At the HSE06 level, Na2HfSe3 (C2/m) shows a calculated E_gap of 2.43 eV.
At the r2SCAN level, Zr3Ta2Al3B (P63/mcm, no. 193) shows a calculated E_gap of 0.00 eV.
According to r2SCAN, Sn2GeSi (P-4m2, no. 115) (+1% uniaxial strain along [001]) has a calculated E_gap of 0.22 eV.
According to r²SCAN+U, SrCr2O4 (P21/m) has a calculated E_gap of 3.17 eV.
At the PBEsol level, Rh (Fm-3m) shows a calculated E_gap of 0.00 eV. In experiments on it, the band gap is 0 eV (a metal, no gap).
At the HSE06 level, Sn3BrF5 (P21/c, no. 14) shows a calculated E_gap of 3.96 eV.
According to RPBE, CaAl2Ge2 (P-3m1, no. 164) has a calculated E_gap of 0.00 eV.
According to HSE06, KNa5O3 (P3m1) has a calculated E_gap of 2.62 eV.
According to G0W0 with spin-orbit coupling, Cs2GeTeSe2 (C2/m, no. 12) has a calculated E_gap of 2.93 eV.
According to PBE, LiAlSiS4 (I-4, no. 82) has a calculated E_gap of 3.32 eV.
According to PBEsol0, CdZnSe2 (P-4m2, no. 115) has a calculated E_gap of 2.42 eV. Experiment gives CdZnSe2 (alloy, F-43m) a band gap of 2.1 eV (experimental value quoted from Adachi's 2009 compilation).
At the HSE06 level, Li4Zn2Te3Se (Fmm2, no. 42) shows a calculated E_gap of 2.08 eV.
At the r2SCAN level, ScHfCoAs2 (R3m) shows a calculated E_gap of 0.00 eV.
At the r2SCAN level, TaNbB2 (P4/mmm) shows a calculated E_gap of 0.00 eV.
According to GLLB-SC, CsCdBr3 (cesium cadmium bromide) (P63/mmc, no. 194) (+1.8% shear strain between [11-20] and [1-100]) has a calculated E_gap of 4.98 eV. In experiments on unstrained CsCdBr3 (P63/mmc), the optical gap is 4.1 eV (experimental value quoted from earlier work).
At the GW (G0W0 from r²SCAN) level, CaAl2P2 (P63/mmc) (start: r²SCAN) shows a calculated E_gap of 1.24 eV.
According to r²SCAN+rVV10, SrCuBi (P63/mmc) has a calculated E_gap of 0.00 eV.
According to HSE06, rock-salt CaS (Fm-3m) (at 6 GPa) has a calculated E_gap of 3.40 eV. As measured, CaS (NaCl type, Fm-3m) at ambient pressure has a band gap of 4.43 eV (single crystal, 2 K, indirect, X conduction band to Γ valence band).
According to HSE06, MgBe2Cl6 (C2, no. 5) has a calculated E_gap of 7.23 eV.
According to HSE06@PBE, the (101) surface of KInTe2 (I4/mcm) (8.5 Å film) has a calculated E_gap of 2.05 eV.
At the HSE03 level, PrSbTe (P4/nmm, no. 129) shows a calculated E_gap of 0.00 eV.
At the evGW0 level, KZnSb (P63/mmc) shows a calculated E_gap of 1.49 eV.
According to r²SCAN+rVV10, ZnAl3ZrN5 (R3m, no. 160) has a calculated E_gap of 1.75 eV.
According to GW (G0W0 from PBE), macedonite (lead titanate) (+0.8% biaxial strain in the (001) plane) has a calculated E_gap of 3.49 eV.
At the AM05 level, FePd (iron palladium) (R-3m, no. 166) (at 3 GPa) shows a calculated E_gap of 0.00 eV.
According to HSEsol, GaAlN2 (P3m1, no. 156) (on the lattice of InAlN2) has a calculated E_gap of 2.74 eV.
According to WC, LuBi2O4Cl (P4/mmm, no. 123) has a calculated E_gap of 1.12 eV.
According to LDA, MgLa (Pm-3m, no. 221) (on the lattice of MgY) has a calculated E_gap of 0.00 eV. In the lab, unstrained MgLa (Pm-3m) shows a band gap of 0 eV (a metal, no gap).
At the r2SCAN level, Na3LaI6 (R3, no. 146) shows a calculated E_gap of 3.56 eV.
At the HSE06 level, ScOCl (scandium oxychloride) (Pmmn, no. 59) shows a calculated E_gap of 6.00 eV.
At the DD-RSH-CAM with spin-orbit coupling level, CaI2 (P-3m1) shows a calculated E_gap of 5.49 eV. Experimentally, it has a band gap of 6.0 eV.
At the HSE06 level, Na2S2O7 (P1) shows a calculated E_gap of 7.08 eV.